Crystal; Symmetry; System; Method; Remark; Result; measured
AlGaSe₃; Cmc2₁, orthorhombic; -; r²SCAN; -; net magnetic moment μ 0.00 Bohr magnetons per atom; -
ordered Cd₀.₅Zn₀.₅S₀.₅Se₀.₅; P3m1, trigonal; +1% biaxial strain parallel to (0001); rSCAN; -; calculated minimum direct band gap 1.544 eV; Cd0.5Zn0.5S0.5Se0.5 (wurtzite, P63mc): band gap = 2.43 eV (film, 300 K, optical transmission)
RuCuTi2; P4/mmm; -; GGA-PBE; doubtful: it includes the strain energy of another functional's geometry; formation energy -0.38 eV per atom; -
strontium magnesium tungstate (Sr₂MgWO₆); I4/m, tetragonal; -; DD-r2SCANH with spin-orbit coupling; -; energy by which the lowest direct gap exceeds the band gap with the DD-r2SCANH functional 0.02 eV; -
VBr5; C2/m; -; r2SCAN+D4; -; formation energy -0.76 eV per atom; -
α-scandium; -; -; GGA-PBE; -; mean atomic volume 24.6 Å³/atom; volume = 24.81 Å³/atom (diffraction)
AlBN₂; P3m1, trigonal; -0.75% axial strain in the [1-100] direction; GW (G0W0@PBE); -; calculated minimum direct band gap 6.674 eV; -
CuO₂Sn; P4mm, tetragonal; atomically thin sheet, N = 3 layers; PBE+D3(BJ); doubtful: the k-mesh, or the interpolation on it, may be too coarse; cleaving energy 0.48 J m-2; -